DFT results

Formula, Symmetry, Case, Theory, Remark, Result, experiment
Pnma Mg2SiO4(100) on Pmn21 Cu3AsS4(110), -, -, r2SCAN+rVV10, -, work of separation 0.45 J/m²; shortest distance across 2.08 Å; interface dipole -0.37 eV, -
β-W(100)/V3Sn(100) stack, -, -, r2SCAN+rVV10, -, work of separation 6.71 J/m²; shortest distance across 2.48 Å; contact potential 1.43 eV, -
LiVO2(TeO3), "P2_12_12_1, No. 19", 300 K, DFT (r2SCAN), -, lattice thermal conductivity (a) 1.5 W/(m K); lattice thermal conductivity (b) 1.4 W/(m K); lattice thermal conductivity (c) 1.4 W/(m K), -
CdHgZn6Te8, Cm, +3% uniaxial strain along [010], DFT (r2SCAN), -, mean electron mass 0.10 electron masses, -
Ca6CuAu3, "P2_1/m, No. 11", -, DFT (r2SCAN), -, plasma frequency 2.56 eV; rms Fermi velocity 3.21 ×10⁵ m/s; resistivity times mean free path 26.2 ×10⁻¹⁶ Ω m²; lowest plasma frequency 2.34 eV; highest plasma frequency 2.86 eV; resistivity times mean free path along best axis 20.7 ×10⁻¹⁶ Ω m², -
AgMg2AlTe4, I-42m, Sr on Ag's site, r2SCAN+rVV10 with HSE06 band edges, -, transition level above valence band (+1/-1) 2.37 eV; transition level below conduction band (+1/-1) 0.31 eV, -
C6H5HgN5S2, "C2/c, No. 15", -, r2SCAN+rVV10, -, energy above hull 239 meV/atom; cohesive energy 4.61 eV/atom; density 2.68 g/cm³; formation energy with spin-orbit coupling 0.060 eV/atom, -
Nb1.5V0.5O5, "C2/c, No. 15", random solid solution, hybrid DFT (HSE06), -, calculated band gap 3.37 eV, -
Ag5CoF8, "I-4, No. 82", -, r2SCAN+U, -, other spins edge below the valence band top 0.05 eV; other spins edge above the conduction band bottom 0.67 eV, -
IrS2, "C2/m, No. 12", -, DFT (r2SCAN), -, states at the Fermi level 0.35 per eV per atom, -
Ga2GeSe4 (001), "P2_1, No. 4", -, r2SCAN+rVV10, -, surface ionization energy 5.66 eV, -
Fr2K(CO3)2, "C2/m, No. 12", -, DFT (r2SCAN), -, magnetisation 0.056 T; spin polarisation at Fermi level -100 %, -
BiSc2RuO8, "Cmmm, No. 65", -, DFT (r2SCAN), -, distance to the next valence band of its spin 0.04 eV, -
C5H5BF3NO, "P-1, No. 2", -, r2SCAN+rVV10, -, elastic constant (C45) -1.0 GPa; elastic constant (C46) 2.2 GPa; elastic constant (C56) 1.3 GPa, -
Ho6CoTe2, P-62m, -, r2SCAN+rVV10, -, net moment without 4f moments 2.06 μB per formula unit; magnetisation without 4f moments 0.11 T; spin polarisation at Fermi level percent without 4f moments -13, -
Ca3Zn2Ga4, "C2/m, No. 12", -, DFT (r2SCAN), -, reflectance (450 nm) 51 %; reflectance (550 nm) 58 %; reflectance (633 nm) 58 %; reflectance (650 nm) 59 %, -
ordered HfTe0.25Se0.75, "P1, No. 1", -, hybrid DFT (HSE06), doubtful: it includes the strain energy of another functional's geometry, energy relative to the C2 order -7.324 meV/atom, -
AgV4Se8, F-43m, -, r2SCAN + spin-orbit coupling, -, "orbital moments (spins along a, Ag) 0.004 μB; orbital moments (spins along a, V) -0.022 μB", -
Mn3SiB, Pm-3m, -, DFT (r2SCAN), -, net moment 1.93 μB per atom, -
BaCaPd2Ga2, "P-3m1, No. 164", -, DFT (r2SCAN), -, bulk modulus 58 GPa, -
InGa3Al4Se8, "P3m1, No. 156", "substitutional lead on the gallium site (Pb_Ga) (site 3 of 3), 1 of 9 replaced", r2SCAN+rVV10, doubtful, net spin moment of the cell 0.260 μB; largest spin moment on one atom 0.035 μB, -
SrCu2Si2, "I4/mmm, No. 139", -, DFT (r2SCAN), -, shear modulus 62 GPa; Young's modulus 152 GPa, -
La2Au2Zn3, "C2/m, No. 12", -, DFT (r2SCAN), -, resistivity times mean free path along worst axis 23.2 ×10⁻¹⁶ Ω m², -
Ni(111)/rhombohedral Ga2O3(0001) stack, -, -, r2SCAN+rVV10, -, shortest distance across 2.46 Å; interface dipole -0.04 eV, -
La2Cd17, "R-3m, No. 166", -, DFT (r2SCAN), -, volume 22.8 Å³ per atom, La2Cd17 (P63/mmc): volume 22.81 Å³/atom (diffraction)
CdSnAsSb, "R3m, No. 160", -, DFT (r2SCAN), -, density of states within about 0.4 eV of the Fermi level 0.077 states/eV per atom, -
LaCoGe3, "Cmmm, No. 65", -, DFT (r2SCAN), -, net moment 0.12 μB per atom, -
Gd3Ni7B2, P63/mmc, -, DFT (r2SCAN), -, calculated band gap 0.00 eV, -
La2Sc2CBi2, "I4/mmm, No. 139", -, r2SCAN+rVV10, -, states at the Fermi level per eV per atom of its element (La 5d) 1.12; states at the Fermi level per eV per atom of its element (La 4f) 0.091; states at the Fermi level per eV per atom of its element (Sc 3d) 0.70; states at the Fermi level per eV per atom of its element (C 2p) 0.077; states at the Fermi level per eV per atom of its element (Bi 6s) 0.005; states at the Fermi level per eV per atom of its element (Bi 6p) 0.079, -
BaAu2P4, Fddd, "O on P's site, in the growth that favours it most", r2SCAN with HSE06 band edges, -, formation energy with Fermi level in mid gap 3.04 eV, -
Ti6PdAl3, P21/m, "neutral Pd vacancy, Pd-rich", DFT (r2SCAN), -, defect formation energy 2.97 eV, -
C12H6CdF2N2O4, "C2/c, No. 15", -, r2SCAN+rVV10, -, hole mass (along a) 1.7 m_e; hole mass (along b) 5.7 m_e; hole mass (normal to the ab plane) 13 m_e, -